Computed values

## rhombohedral LiNaN2O6 (R-3)
PET-OMAD-S (machine-learned potential) results
speed of sound (shear waves, polycrystal): 2.769 km s⁻¹
Debye temperature from elastic constants: 414.7 K

## rock-salt BaTe (Fm-3m)
the RPA on the volume (on PBEsol's orbitals) results
volume in the random-phase approximation: 42.94 Å^3/atom
lab value: volume = 42.62 Å³/atom (diffraction)

## tetragonal Al2NaKTe4 (P4/mcc)
HSE results
theoretical electronic band gap: 2.16 eV

## trigonal PtS2 (platinum disulfide) (P-3m1), sheet, 1 monolayer
PBE+D3(BJ) results
cleavage energy: 0.57 J/m2

## orthorhombic Nb2Ta3C5 (Immm), (010) surface, 4.4 Å thick layer
GGA-PBE results
electronic DOS in a window of about ±0.2 eV centered on the Fermi energy: 0.299 states/eV per atom

## NiTiIrO6 (P312)
r2SCAN+U results
net magnetic moment μ: 0.00 μB/atom

## tetragonal Pb2Cs3Br2Cl5 (I4/mmm)
r2SCAN+rVV10 results
density ρ: 4.20 g/cm³
E_compound − E_competing phases: 14 meV atom⁻¹
E_coh: 3.32 eV atom⁻¹

## monoclinic Ce7N8Te2 (C2/m)
r2SCAN+rVV10 results
density ρ: 6.96 g/cm³
E_coh: 6.06 eV atom⁻¹

## hexagonal lanthanum hydroxide
r²SCAN results
density ρ: 4.42 g/cm³
E_compound − E_competing phases: -50 meV atom⁻¹
E_coh: 4.87 eV atom⁻¹
lab value: density = 4.45 g/cm³ (hexagonal)

## rhombohedral Sr(BH4)2 (strontium borohydride) (R-3)
r²SCAN results
density ρ: 1.73 g/cm³
E_compound − E_competing phases: -80 meV atom⁻¹
E_coh: 3.41 eV atom⁻¹

## Sc2V7O10 (P-1)
r2SCAN+U results
remark: the magnetic order is undecided
net magnetic moment μ: 0.16 μB/atom

## IrO2 (iridium oxide), (100) film, roughly 11 Å in thickness, outermost O sites occupied by Se
RPBE results
electron work function: 4.84 eV

## hexagonal Cu2Zr (P6/mmm)
a learned potential, at 300 K with vibrations, on a structure that the potential relaxed and DFT didn't results
finite-temperature volume V at 300 K (MLIP, vibrations included): 15.27 Å^3/atom

## cubic Ir6VNb (Fm-3m)
PET-OMAD-S (machine-learned potential) results
speed of sound (shear waves, polycrystal): 3.260 km s⁻¹
Debye temperature from elastic constants: 444.9 K

## half-Heusler SnPtHf, without spin polarization
r²SCAN results
incompressibility: 153 GPa

## orthorhombic Re2ScSiC (Cmcm)
r²SCAN results
volume per atom: 14.9 Å^3/atom

## 3R-silver indium oxide, (0001) biaxial strain, ε = -1%
GGA-PBEsol results
incompressibility: 131 GPa

## CsCl-type ruthenium monosilicide (Pm-3m)
PET-OMAD-S (machine-learned potential) results
Voigt–Reuss–Hill shear modulus: 113.6 GPa
polycrystalline Young's modulus (Hill): 295.8 GPa
elastic stiffness constant C11: 455.3 GPa
elastic stiffness constant C12: 146.8 GPa
elastic stiffness constant C44: 92.35 GPa
polycrystalline Poisson's ratio ν (Hill average): 0.302

## hexagonal Al3TcSc3Ge2 (P-62m)
r²SCAN results
volume per atom: 17.6 Å^3/atom

## trigonal ZnMgSe2 (P3m1)
GGA-PBEsol results
elastic stiffness constant C13: 36.73 GPa
elastic stiffness constant C33: 96.26 GPa
elastic stiffness constant C44: 15.38 GPa
polycrystalline Poisson's ratio ν (Hill average): 0.344
polycrystalline longitudinal elastic wave velocity v_l: 4.359 km s⁻¹
speed of sound (shear waves, polycrystal): 2.128 km s⁻¹

## monoclinic Cd3LiCsO4 (Pm)
r²SCAN results
E_form: -1.35 eV atom⁻¹

## YPt2Ge2 (P4/nmm)
r²SCAN results
density ρ: 11.25 g/cm³
E_compound − E_competing phases: 16 meV atom⁻¹
E_coh: 5.58 eV atom⁻¹
density of states at the Fermi level: 0.50 per eV per atom

## hexagonal Pt2Pd3Cs4 (P63/mmc)
r²SCAN results
density ρ: 6.85 g/cm³
E_coh: 2.83 eV atom⁻¹
density of states at the Fermi level: 1.15 per eV per atom

## trigonal Al2InAs3 (P3m1), same cell size and shape as GaAl2As3
HSE06@PBE results
theoretical electronic band gap: 1.60 eV

## monoclinic TlRb3H6 (P21/c)
r²SCAN results
E_form: 0.02 eV atom⁻¹

## LaSCl (P4/nmm)
GGA-PBEsol results
lowest zone-center optical phonon frequency (negative if imaginary): 71.88 cm^-1
lattice thermal conductivity at 300 K, averaged over x, y and z: 3.121 W/mK
in-plane (⊥ c) lattice thermal conductivity at 300 K: 3.365 W/mK
κ_ph ∥ c at 300 K: 2.634 W/mK
average lattice thermal conductivity of the isotopically pure crystal at 300 K: 3.139 W/mK

## trigonal Ni2MgO3 (P-3m1), (0001) biaxial strain, ε = -3%
WC results
maximum local spin moment: 1.539 μ_B
strain energy: 17.00 meV atom⁻¹
mean in-plane normal stress in the tension-positive convention: -9.974 GPa

## monoclinic In8Te3Se3S2 (Pm)
PET-MAD-S 1.6+D3(BJ) (machine-learned potential) results
lowest zone-center optical phonon frequency (negative if imaginary): 16.94 cm^-1

## trigonal Ti2AlAgS6 (P-31m)
r²SCAN results
density ρ: 3.51 g/cm³
E_compound − E_competing phases: 64 meV atom⁻¹
E_coh: 4.56 eV atom⁻¹

## orthorhombic Bi3Pt3Li4 (Imm2)
r²SCAN results
volume per atom: 19.4 Å^3/atom

## monoclinic Li2Si6O13 (Cc)
r2SCAN+rVV10 results
density ρ: 2.28 g/cm³
E_compound − E_competing phases: 32 meV atom⁻¹
E_coh: 6.23 eV atom⁻¹

## LaAlSi2 (P-3m1)
GGA-PBE results
density ρ: 4.24 g/cm³
E_compound − E_competing phases: -6 meV atom⁻¹
E_coh: 4.71 eV atom⁻¹
density of states at the Fermi level: 0.31 per eV per atom